K2NiF4-type O₄Sr₂Ti
functional: r2SCAN meta-GGA
ε(0): 59.1
experiment: static permittivity = 37.4 (Ruddlesden-Popper n=1, ceramic, 300 K, dielectric measurement)

K2PrI5 (space group Pnma)
functional: r2SCAN and r2SCAN+rVV10
ε(0): 7.7